Calculated properties

When Ce2OsPt3Si4 in P-4m2 is calculated with DFT (r2SCAN), the volume per atom is 17.5 Å³ per atom. When CaMgSn in P4/nmm is calculated with hybrid DFT (HSE06), the volume per atom is 27.6 Å³ per atom. As measured, CaMgSn (Pnma) has a volume of 26.68 Å³/atom (diffraction). We ran r²SCAN+U+rVV10 on KBiCuCl6 in C2 and found that its volume per atom is 28.7 Å³ per atom. When VSiO$_{2}$ in R$\bar{3}$m is calculated with r²SCAN+rVV10, the volume per atom is 9.6 Å³ per atom. When palladium monoselenide in P4$_{2}$/mbc is calculated with r²SCAN0, the volume per atom is 19.7 Å³ per atom. Measurements on it find a volume of 19.50 Å³/atom (153 K, diffraction). When Zn$_{3}$MnVN$_{4}$ in P1 is calculated with DFT (r2SCAN), the volume per atom is 12.3 Å³ per atom. When LaAgCuZn3 in P-6m2 is calculated with PET-MAD-S 1.6 (machine-learned potential), the volume per atom is 17.8 Å³ per atom. We ran r²SCAN+U on copper(II) niobate in P2$_{1}$/c and found that its volume per atom is 11.5 Å³ per atom. When CuNb2O6 (Pbcn) is measured, the volume is 11.26 Å³/atom (diffraction).